First-principles data

At the GGA-PBE level, WCr (Pm-3m) shows a theoretical band gap of 0.0 eV.
According to r2SCAN, averaged at 300 K, the magnesium manganese arsenide MgMn2As2 (P-3m1) has a mean hole mass of 0.68 mₑ.
According to r2SCAN+rVV10, the cesium gallium telluride CsGaTe2 (C2/c) has a static dielectric constant of 9.
At the GGA-PBE level, the strontium rhenium oxide SrRe2O8 (I4/m) shows a density of 3.92 g/cm³ and a cohesive energy of 5.94 eV/atom. In the lab, SrRe2O8 (phase not stated) shows a density of 4.95 g/cm³.
At the optB88-vdW level, ordered In0.5Al0.5As (P3m1) (+2.4% uniaxial strain along [0001]) (remark: doubtful: it includes the strain energy of another functional's geometry) shows an energy relative to the unstrained cell of -3.010 meV/atom.
According to r²SCAN, the strontium platinum antimonide SrPtSb (P-6m2) has a plasma energy in r2SCAN of 4.79 eV, a resistivity at 300 K of a square wire 8 nm wide in r2SCAN of 28.6 μΩ cm, a phonon-limited resistivity at 77 K by Ziman's formula in r2SCAN of 5.64 μΩ cm, a rise of the phonon-limited resistivity with temperature at 300 K in r2SCAN of 0.34 % per K, a Drude lifetime of the electrons at 300 K in r2SCAN of 8.3 fs and a ratio of the highest to the lowest resistivity by direction in r2SCAN of 5.68.
At the LAK level, diamond cubic Si (Fd-3m) shows a net magnetic moment of 0.0 μB/atom.
At the PET-OMAD-S (machine-learned potential) level, rock salt InTe (remark: without LO-TO splitting) shows a highest zone-center phonon frequency of 88 cm-1.
According to VASP (PBE, rigid bands), H|Si3|H with 12.5×10¹² holes per cm² has a Stark shift of the gap of -14 meV, a gate voltage of -1.18 V and a capacitance-equivalent thickness of 1.76 nm.
At the PET-MAD-S 1.6 (machine-learned potential) level, D022 NbAl3 (I4/mmm) (remark: without LO-TO splitting) shows a highest zone-center phonon frequency of 349 cm-1.
According to HSE03, NaCl-type SrTe has a theoretical smallest direct gap of 3.023 eV. As measured, SrTe (Fm-3m) has a smallest direct gap of 3.6 eV (optical spectroscopy).
According to GGA-PBEsol, HfZrN2 (P-6m2) (remark: without LO-TO splitting) has a highest zone-center phonon frequency of 653 cm-1.
At the r2SCAN+D4 level, a two-dimensional structure of Cu2SO4 (Fddd) (3 layers) shows a mean electron effective mass of 0.77 m_e.
According to r²SCAN, the lithium thallium cadmium oxide LiTlCdO3 (Imm2) has a volume of 12 Å³/atom.
At the r²SCAN level, intermetallic Zr2TiNb6Cu (R-3m) shows a volume of 18 Å³/atom.
At the r²SCAN level, CaNi3O6 (C2/m) shows a theoretical band gap of 0.5 eV.
According to r²SCAN, TlPdSb2O8 (P-1) has a theoretical least direct gap of 0.91 eV.
At the r²SCAN level, intermetallic VAu4 (I4/m) shows a net magnetic moment of 0.0 μB/atom. In experiments on VAu4 (I4/m), the saturation moment per atom is 0.2 μB (approximate, one of several experimental values).
According to GGA-PBEsol, tetragonal BaMoO4 has a formation energy of -2.6 eV/atom. Measurements on BaMoO4 (I41/a) find a formation enthalpy of -1507.5 kJ/mol, or -2.604 eV/atom (298 K).
According to PBEsol+SOC, ordered AlAs0.5Sb0.5 (P-4m2) (-1% biaxial strain in the (001) plane) has a lowest optical phonon at the zone centre (negative if imaginary) of 71.73 cm⁻¹.
At the r²SCAN level, the cerium nickel tin arsenide Ce2Ni2Sn7As9 (P-3m1) shows a volume of 24 Å³/atom.
At the GGA-PBEsol level, K4ZnAsP (R3m) shows a formation energy of -0.4 eV/atom.
According to r2SCAN+rVV10, CaMgGeO4 olivine has a lowest optical vibration at Γ of 76 cm⁻¹ and a highest vibration at Γ, with the longitudinal shift of 839 cm⁻¹.
At the rev-vdW-DF2 level, PtGeI4Br2 (P1) shows a formation energy of -0.3 eV/atom.
According to r²SCAN, YMgAl (P-62m) has a bulk modulus of 60 GPa.
At the HSE06, of the electrons alone, at long wavelengths level, NaLiB2C2N2H6 (P-3m1) shows a birefringence of 0.169 and a refractive index of 1.542.
At the vdW-DF3-opt2 level, SrHI (P4/nmm) shows a formation energy of -1.3 eV/atom.
At the GGA-PBE level, a (100) slab of θ-Al2O3 (17.4 Å film) shows a surface energy of 0.6 J/m2. Experiment gives Al2O3 (phase not stated) a mean surface energy of 0.905 J/m² (face).
According to GGA-PBEsol, ordered Ga0.75Al0.25P (P-4m2) has an elastic Debye temperature of 451.4 K.
At the GGA-PBEsol level, CdSe (P63/mmc) shows a density of 6.997 g/cm³, a mean distance to the nearest neighbour of 2.832 Å, a lattice constant a of 3.993 Å, a lattice constant c of 6.580 Å and a shortest distance from Cd to another atom of 2.832 Å. In experiments on CdSe (P63mc), the density is 5.66 g/cm³.
According to r2SCAN+rVV10, the lanthanum copper telluride La4CuTe8 (Pm) has a ratio of the highest to the middle plasma frequency of 18.7.
At the r²SCAN level, hexagonal Co3N shows a density of 8.19 g/cm³, an energy above competing phases of 174 meV/atom, a cohesive energy of 4.57 eV/atom and a states at Fermi level of 0.43 per eV per atom. Experimentally, Co3N (hexagonal close-packed) has a density of 7.92 g/cm³.